First-principles data

| crystal | symmetry | system | functional | remark | result | measured |
|---|---|---|---|---|---|---|
| AuKSe | No. 63 | (010) surface, t$_{film}$ = 12.2 Å | HSE12s | - | surface electron affinity 2.2 eV | - |
| CoNbB$_{2}$ | No. 62 | - | r²SCAN | - | electrons per atom (filled shells, Nb 4d) 4.1; band centre from the Fermi level (filled shells, Nb 4d) -3.74 eV; electrons per atom (filled shells, Co 3d) 7.7; band centre from the Fermi level (filled shells, Co 3d) -2.83 eV; electrons per atom (filled shells, B 2p) 2.6; band centre from the Fermi level (filled shells, B 2p) -5.00 eV | - |
| AgSrP | No. 194 | - | r²SCAN | - | nearest neighbours (Ag–P) 2.54 Å; nearest neighbours (Sr–Ag) 3.29 Å | - |
| RhKRb$_{2}$H$_{6}$ | No. 225 | - | r²SCAN | - | mean Bader charge (Rb) 0.79 e; mean Bader charge (K) 0.80 e; mean Bader charge (Rh) 0.20 e; mean Bader charge (H) -0.43 e | - |
| A15 GaV$_{3}$ | No. 223 | +3.6% [110]/[001] shear strain | r²SCAN | - | lowest optical phonon at the zone centre (negative if imaginary) 72.99 cm⁻¹ | - |
| NbBiO$_{4}$ | No. 9 | - | r2SCANh | - | formation energy -2.3 eV/atom | - |
| rhombohedral Ti$_{2}$O$_{3}$ (0001)/zinc-blende ZnTe (111)A stack, lattice match 2 | - | - | r2SCAN+rVV10 | - | shortest distance across 2.54 Å; interface dipole 0.0634 eV | - |
| ZrAgRb$_{2}$OF$_{5}$ | No. 107 | - | AM05 | - | calculated smallest direct gap 3.449 eV | - |
| Nb$_{7}$Mg$_{5}$La$_{3}$Ba$_{9}$O$_{36}$ | No. 25 | - | r²SCAN | - | electron mass (along a) 0.51 m_e; electron mass (along b) 4.7 m_e | - |
| Na2SrZrCl8 | P2/m | - | r2SCAN+rVV10 shifted to the HSE06 gap | - | onset of direct absorption at 1 per μm 4.29 eV; calculated onset above band gap 0.36 eV; onset of direct absorption at 10 per μm 4.87 eV; direct absorption at 589 nm 0.00 per μm; efficiency of an ideal solar cell 0.5 μm thick by direct absorption 0.0 % | - |
| RbK2Rh3F12 | R-3m | - | r²SCAN | - | field gradient Vzz (Rb) 6.12 ×10²¹ V/m²; field gradient's asymmetry (Rb) 0.00; quadrupole coupling size (Rb) 19.8 MHz; highest NQR line (Rb) 9.88 MHz; field gradient Vzz (K) -1.75 ×10²¹ V/m²; field gradient's asymmetry (K) 0.00 | - |
| GaMgGd | No. 189 | - | r²SCAN | - | states at the Fermi level 0.12 per eV per atom | - |
| Pb$_{2}$V$_{3}$O$_{18}$Se$_{5}$ | No. 62 | - | PBEsol | in its own antiferromagnetic order | net magnetic moment 0.0 μB/atom | - |
| ZrCu4Ag | F-43m | - | r²SCAN | - | superconducting gap 0.16 meV; gap spread 39 %; London penetration depth 57 nm; coherence length 340 nm; Sommerfeld coefficient with phonon enhancement 13 mJ/(K² mol of formula units); states of both spins at Fermi level 0.63 per eV per atom | - |
| YbOBr | No. 129 | - | r2SCAN+rVV10 | may be too low, without LO-TO splitting | highest phonon frequency 615 cm-1 | - |
| Ba3CuSb2O9 | C2/m | - | r²SCAN | - | net magnetic moment 0.0 μB/atom | - |
| Ca2Pt3Al9 | Cmcm | - | r²SCAN | - | states at the Fermi level per eV per atom of its element (Ca 3d) 0.25; states at the Fermi level per eV per atom of its element (Pt 5d) 0.065; states at the Fermi level per eV per atom of its element (Al 3p) 0.12 | - |
| Pm-3m Ti3InN(100) on P-4m2 InGaSb2(001) [zincblende (100)] | - | - | r2SCAN+rVV10 with HSE06 band edges | this method failed a lab check: a barrier's change between two metals on one substrate | electron barrier 0.14 eV; hole barrier -0.03 eV | - |
| CuPt$_{7}$Pd$_{2}$Sb$_{2}$ | No. 65 | - | r²SCAN | - | interband ε2 (3 eV) 13; interband ε2 (5 eV) 6.9 | - |
| InMg$_{2}$AgS$_{4}$ | No. 121 | $\mathrm{Zn_{In}}$, in the growth regime where the defect forms most readily | r2SCAN with HSE06 band edges | further charges may be stable | formation energy with Fermi level in mid gap 0.54 eV | - |
| P63/mmc Zr2InN(0001) on Pnna BiTaO4(010) | - | - | r2SCAN+rVV10 | this method failed a lab check: work of separation | work of separation 2.91 J/m² | - |
| C$_{13}$H$_{14}$Cl$_{2}$N$_{4}$OZn | No. 13 | - | r2SCAN+rVV10 | - | nearest neighbours (Zn–Cl) 2.24 Å | - |
| MoNb$_{5}$Ta$_{4}$ | No. 123 | - | r²SCAN | - | reflectance (450 nm) 53 %; reflectance (550 nm) 51 %; reflectance (633 nm) 52 %; reflectance (650 nm) 53 % | - |
| Hf4NiGa | P4/mcc | (201) surface, no spin | PBEsol | - | work function 3.9 eV | - |
| palmierite (K$_{2}$PbS$_{2}$O$_{8}$) | - | $\mathrm{N_{O}}$, 6c lattice site at (0, 0, 0.33) in reduced coordinates | r2SCAN with HSE06 band edges | - | zero phonon line (electron capture at charge 0) 3.97 eV; relaxation energy (electron capture at charge 0) 1.75 eV; mean phonon energy (electron capture at charge 0) 69 meV; classical barrier to nonradiative capture (electron capture at charge 0) 0.71 eV; emission peak if radiative (electron capture at charge 0) 2.23 eV; emission width at 300 K (electron capture at charge 0) 0.88 eV | - |
| A15 Nb$_{3}$Te (100)/perovskite YScO$_{3}$ (100) | - | - | r2SCAN+rVV10 with HSE06 band edges | this method failed a lab check: a barrier's change between two metals on one substrate | electron barrier 2.02 eV; hole barrier 4.28 eV | - |
| wurtzite MgTe | - | temp. 300 K | r2SCAN+rVV10 | - | frequency below which heat is carried (50%) 34 cm-1; frequency below which heat is carried (90%) 76 cm-1 | - |
| corundum-type V2O3 | R-3c | - | r2SCAN0 | - | bulk modulus 239 GPa | bulk modulus = 197 GPa (powder, synchrotron X-ray diffraction in helium to 18.9 GPa) |
| RuBiTe | No. 14 | - | r2SCAN + spin-orbit coupling | The undoped crystal's own electrons and holes change the coefficient by 10 μV/K or more up to 10¹⁹ per cm³ at 600 K and up to 10²⁰ at 900 K, and the second set's often at heavier doping and lower temperature too. Those values, of which some even have their sign reversed, hang on the gap, and on giving electrons and holes the same relaxation time. r2SCAN usually makes a gap too narrow. HSE06 gives these bands a gap of 0.76 eV | undoped Seebeck coefficient (best conducting, 300 K) -22 μV/K; undoped Seebeck coefficient (best conducting, 600 K) -150 μV/K; undoped Seebeck coefficient (best conducting, 900 K) -127 μV/K; undoped Seebeck coefficient (second, 300 K) -147 μV/K; undoped Seebeck coefficient (second, 600 K) -72 μV/K; undoped Seebeck coefficient (second, 900 K) -71 μV/K | - |
| Be$_{2}$K$_{2}$Si$_{6}$O$_{15}$ | No. 36 | - | r²SCAN | - | refractive indices for light polarised (along a) 1.531; refractive indices for light polarised (along b) 1.526; refractive indices for light polarised (along c) 1.528 | - |
| Al$_{3}$Zn$_{2}$IrY$_{3}$ | No. 189 | - | PET-OMat-S (machine-learned potential) | - | elastic constant C44 57.25 GPa; Poisson's ratio (Hill average) 0.292; longitudinal speed of sound in a polycrystal 4.655 km/s; transverse speed of sound in a polycrystal 2.523 km/s; elastic Debye temperature 308.1 K | - |
| NiRh2 | Cmcm | - | r²SCAN | - | site moments (Ni) 0.97 μB | - |